First-principles data

[r²SCAN] BaAgSb (space group P6₃/mmc, No. 194): mean atomic volume = 31.8 Å³ per atom [expt.: volume = 30.99 Å³/atom (diffraction)]
[r²SCAN] rhombohedral barium titanate, uniaxial ε_[0001] = +3%, ε_⊥ = 0: computed band-gap energy = 3.02 eV [expt.: BaTiO3 (P4mm): band gap = 3.3 eV (n-type)]
[rev-vdW-DF2] lead bromide (space group R-3m, No. 166), 2D sheet, 3-layer-thick film: cleavage energy = 0.18 J/m^2
[r²SCAN] UPdGa5 (space group P4/mmm): ρ_calc = 8.95 g cm⁻³, decomposition energy (negative if stable) = -20 meV atom⁻¹, atomization energy per atom = 3.85 eV atom⁻¹, density of states at the Fermi energy = 0.43 per eV per atom
[PBE+D3(BJ)] P-gold(I) bromide, 2D sheet, 5-layer-thick film: cleavage energy = 0.31 J/m^2
[GGA-PBEsol] rock-salt niobium carbide, uniaxial ε_[001] = +1.5%, ε_⊥ = 0: basal-plane ρλ = 7.113 10⁻¹⁶ Ω m², product of resistivity and electron mean free path along the c direction = 7.225 10⁻¹⁶ Ω m², strain energy = 5.092 meV atom⁻¹, uniaxial stress σ (positive in tension) = 9.803 GPa
[HSE] MgZnO2 (space group P4/mmm), +0.8% biaxial strain in the (110) plane: computed band-gap energy = 3.39 eV [expt.: MgZnO2 (alloy, P63mc): band gap = 4.5 eV (film)]
[HSE] SnSi₃C₄ (space group P3m1, No. 156): computed largest E_g near the Fermi energy = 1.913 eV, computed energy separation between the highest filled and lowest empty states = 1.913 eV
[r²SCAN] ScPtAs (space group Pnma, No. 62): bulk modulus = 147 GPa
[r²SCAN] γ-titanium aluminide (space group P4/mmm, No. 123): mean atomic volume = 16.1 Å³ per atom
[GGA-PBEsol] body-centered cubic lithium: mean atomic volume = 20.3 Å³ per atom [expt.: volume = 21.05 Å³/atom (20 K, diffraction)]
[r²SCAN] rock-salt barium sulfide, (001) plane strained biaxially by +1%, remaining dimensions unchanged: computed E_g (direct) = 2.712 eV [expt.: unstrained BaS (NaCl type, Fm-3m): smallest direct gap = 3.94 eV (single crystal, 2 K, direct gap at X point)]
[r²SCAN] Mg₂RhB₂ (space group Cmmm, No. 65): mean atomic volume = 11.8 Å³ per atom
[r²SCAN] La2CuGaO6 (space group C2/m): heat of formation = -2.58 eV atom⁻¹
[GGA-PBE] GaAl₂P₃(010) surface (space group Imm2, No. 44), 17.5 Å slab: surface electron affinity χ = 4.33 eV
[r2SCAN+rVV10, at 0 K, by one route] PbHg2I6 (space group P1): spontaneous polarization = 21.4 μC/cm2